{"formula": "Y2ScCuAl3Ge2", "sg": "Amm2", "xc": "r²SCAN", "mean atomic volume [Å3/atom]": 19}
{"formula": "Ta4VMn5", "sg": "No. 123", "xc": "GGA-PBEsol", "mean atomic volume [Å3/atom]": 13}
{"formula": "V2CuGa", "sg": "No. 123", "xc": "r²SCAN", "mean atomic volume [Å3/atom]": 13}
{"formula": "NiIn2", "sg": "No. 70", "xc": "r²SCAN", "mean atomic volume [Å3/atom]": 18}
{"formula": "PbSb2O6", "sg": "P-31m", "case": "at 5 GPa", "xc": "PET-OMAD-S (machine-learned potential)", "mean atomic volume [Å3/atom]": 14, "observed": "PbSb2O6 (P-31m) at ambient pressure: volume = 14.54 Å³/atom (diffraction)"}
{"formula": "WMo2Tc3Al", "sg": "P4/nmm", "xc": "r²SCAN", "mean atomic volume [Å3/atom]": 15}
{"formula": "GaAl2PSb2", "sg": "No. 156", "xc": "r²SCAN", "mean atomic volume [Å3/atom]": 26}
{"formula": "Ca4AsBr5", "sg": "No. 12", "xc": "r²SCAN", "mean atomic volume [Å3/atom]": 31}
{"formula": "YScO3", "sg": "No. 155", "xc": "r2SCAN+D3(BJ)-ATM", "mean atomic volume [Å3/atom]": 13}
{"formula": "MgPaPuO6", "sg": "No. 163", "xc": "r2SCAN+U", "mean atomic volume [Å3/atom]": 13}
{"formula": "Na2MnGeS4", "sg": "I-4", "xc": "GGA-PBEsol", "mean atomic volume [Å3/atom]": 23}
{"formula": "Ca3PBr2Cl", "sg": "P4/mmm", "xc": "r²SCAN", "mean atomic volume [Å3/atom]": 28}
{"formula": "MgZn2O3", "sg": "No. 119", "case": "(110)-plane biaxial strain: +1%", "xc": "r²SCAN", "mean atomic volume [Å3/atom]": 12}
{"formula": "Ge3Ir2Te3", "sg": "No. 148", "xc": "r²SCAN", "mean atomic volume [Å3/atom]": 23}
{"formula": "CaV3O8", "sg": "No. 11", "xc": "r2SCAN+U", "mean atomic volume [Å3/atom]": 13}
{"formula": "NbWMo", "sg": "No. 12", "case": "at 16 GPa", "xc": "r²SCAN", "mean atomic volume [Å3/atom]": 16}
{"formula": "PbZr2GeO8", "sg": "No. 121", "xc": "r²SCAN", "mean atomic volume [Å3/atom]": 11}
{"formula": "BiInWO6", "sg": "No. 163", "xc": "r²SCAN", "mean atomic volume [Å3/atom]": 14}
{"formula": "Pd4AuGaP", "sg": "No. 123", "xc": "r²SCAN", "mean atomic volume [Å3/atom]": 15}
{"formula": "rock-salt ZnO", "sg": "No. 225", "xc": "GGA-PBEsol", "mean atomic volume [Å3/atom]": 10, "observed": "ZnO (P63mc): volume = 11.80 Å³/atom (diffraction)"}
{"formula": "Ba3RuO6", "sg": "No. 12", "xc": "r²SCAN", "mean atomic volume [Å3/atom]": 17}
{"formula": "C6H14Te5", "sg": "No. 5", "case": "at 3 GPa", "xc": "rVV10", "mean atomic volume [Å3/atom]": 12}
{"formula": "Sn2PtS3Se3", "sg": "No. 156", "xc": "HSE06+D3", "mean atomic volume [Å3/atom]": 23}
{"formula": "TiGeO4", "sg": "No. 65", "xc": "r2SCAN+rVV10", "mean atomic volume [Å3/atom]": 10}
{"formula": "Sr3SeS2", "sg": "P-3m1", "xc": "r2SCAN+rVV10", "mean atomic volume [Å3/atom]": 28}
{"formula": "MgCd2Be2Te5", "sg": "No. 119", "xc": "vdW-DF3-opt2", "mean atomic volume [Å3/atom]": 29}
{"formula": "NbCr4C2N", "sg": "No. 166", "xc": "r²SCAN", "mean atomic volume [Å3/atom]": 11}
{"formula": "AcIr2Ga2", "sg": "No. 129", "xc": "r²SCAN", "mean atomic volume [Å3/atom]": 20}
{"formula": "Mg5Zn", "sg": "No. 155", "xc": "PET-OMAD-S (machine-learned potential)", "mean atomic volume [Å3/atom]": 21}
{"formula": "Ca2CoFe2N3", "sg": "No. 35", "xc": "r²SCAN", "mean atomic volume [Å3/atom]": 15}
{"formula": "Cr0.062Ni0.938O", "sg": "No. 225", "case": "random substitutional alloy", "xc": "r2SCAN+U", "mean atomic volume [Å3/atom]": 9}
{"formula": "FePtPd2", "sg": "No. 156", "xc": "GGA-PBEsol", "mean atomic volume [Å3/atom]": 14}